| formula | symmetry | system | observed | functional | remark | result |
|---|---|---|---|---|---|---|
| monoclinic Cs3Sr2USe6 | C2/m, No. 12 | - | - | HSE06 | - | calculated least direct gap 2.37 eV |
| monoclinic Na3FeSe3 | P2_1/c, No. 14 | - | - | r2SCAN | - | elastic constant (C11) 39.4 GPa; elastic constant (C12) 14.0 GPa; elastic constant (C13) 18.1 GPa; elastic constant (C22) 41.4 GPa; elastic constant (C23) 17.9 GPa; elastic constant (C33) 44.0 GPa |
| junction between In0.9375Al0.0625As0.1875P0.8125 and Ga0.0625In0.9375P (substrate: InP(001)) | - | - | - | HSE06+SOC | - | electron barrier from the first layer into the second -0.001 eV; hole barrier from the first layer into the second 0.060 eV; calculated first layer's gap 1.306 eV; calculated second layer's gap 1.365 eV |
| rhombohedral CdTiO3 | R3c, No. 161 | - | CdTiO3 (R-3): highest zone-centre phonon = 694 cm⁻¹ (powder, Raman spectroscopy) | r2SCANh | without LO-TO splitting | highest zone-center phonon frequency 810 cm-1 |
| tetragonal CaAu2Si2 | P4/nmm, No. 129 | - | - | r2SCAN | - | nearest neighbours (Au–Si) 2.43 Å; nearest neighbours (Ca–Si) 3.23 Å |
| rhombohedral EuCu5In | R-3m, No. 166 | - | - | r2SCAN | - | largest spin moment within a sphere 6.74 μB |
| Ni21B6Sb2 | Fm-3m | - | - | r2SCAN | - | permittivity at 633 nm (ε1) -4.2; permittivity at 633 nm (ε2) 18 |
| monoclinic As2P2S7 | P2_1/c, No. 14 | (30-2) surface plane | - | r2SCAN+rVV10 | - | surface energy 0.20 J/m2 |
| monoclinic HfNi3Zn9 | C2/m, No. 12 | - | - | r2SCAN | - | absorption of a small sphere in water (400 to 700 nm) 17 μm²/μm³; absorption of a small sphere in water (700 to 1350 nm) 4.8 μm²/μm³ |
| orthorhombic HfCoP | Pnma, No. 62 | holes | - | HSE06+SOC | - | Seebeck coefficient at 900 K (doping 1e+18 per cm³) -39 μV/K; Seebeck coefficient at 900 K (doping 1e+19 per cm³) -39 μV/K; Seebeck coefficient at 900 K (doping 1e+20 per cm³) -31 μV/K; Seebeck coefficient at 900 K (doping 1e+21 per cm³) 42 μV/K |
| rhombohedral Zr2CO | R-3m, No. 166 | - | - | r2SCAN | - | volume 12.7 Å³/atom |
| eulytine-type Bi4Ge3O12 | - | oxygen self-interstitial | - | r2SCAN with HSE06 band edges | further charges may be stable | zero phonon line (electron capture at charge 0) 2.98 eV; relaxation energy (electron capture at charge 0) 2.89 eV |
| trigonal SrCaNi2As2 | P-3m1, No. 164 | - | - | r2SCAN | - | log moment slope with log volume -1.13; hydrostatic bulk modulus 74.7 GPa |
| Ag3AuSn2 | P-3m1 | - | - | HSE06 | - | lowest optical phonon at the zone centre (negative if imaginary) 24.74 cm⁻¹ |
| monoclinic Na2YBiS4 | P2/m, No. 10 | - | - | r2SCAN shifted to the HSE06 gap+SOC | - | refractive index at long wavelengths 2.60; electronic permittivity 6.74; refractive index at 589 nm 2.91; birefringence at long wavelengths 0.215; birefringence at 589 nm 0.335; onset of direct absorption at 1 per μm 2.41 eV |
| B2 ScAg | Pm-3m | - | formation enthalpy = -52.5 kJ/mol | rev-vdW-DF2 | - | formation energy -0.31 eV/atom |
| monoclinic CuF2 | P2_1/c, No. 14 | - | - | r2SCAN | - | vibrational free energy (50 K) 50 meV/atom; vibrational free energy (100 K) 48 meV/atom; vibrational free energy (200 K) 36 meV/atom; vibrational free energy (298 K) 14 meV/atom; vibrational free energy (600 K) -90 meV/atom; vibrational free energy (1000 K) -285 meV/atom |
| tetragonal SrScPd2 | P4/mmm, No. 123 | - | - | r2SCAN | - | reflectance (450 nm) 39 %; reflectance (550 nm) 55 %; reflectance (633 nm) 62 %; reflectance (650 nm) 62 % |
| InAl2C | P63/mmc | - | - | PBEsol | - | lowest optical phonon at the zone centre (negative if imaginary) 42.42 cm⁻¹ |
| orthorhombic C6H3OP | Pnma, No. 62 | - | - | r2SCAN+rVV10 | - | elastic constant (C44) 10.9 GPa; elastic constant (C55) 3.7 GPa; elastic constant (C66) 2.6 GPa |
| tetragonal AgAu4Zn3 | I4/mmm, No. 139 | - | - | r2SCAN | - | calculated band gap 0.00 eV |
| Sc2PdSi3 | Fmmm | - | - | r2SCAN | - | shear modulus 61.5 GPa; Young's modulus 156 GPa; Poisson ratio 0.27; density 4.51 g/cm³; hydrostatic bulk modulus 104 GPa; universal anisotropy index 0.55 |
| La2AtBr5 | Pm | - | - | r2SCAN+rVV10 | - | mean electron effective mass 29.00 m_e |
| body-centered cubic lithium (110)/orthorhombic BaSiN2 (010) interface | - | - | - | r2SCAN+rVV10 with HSE06 band edges | this method failed a lab check: a barrier's change between two metals on one substrate | electron barrier 1.85 eV; hole barrier 2.29 eV |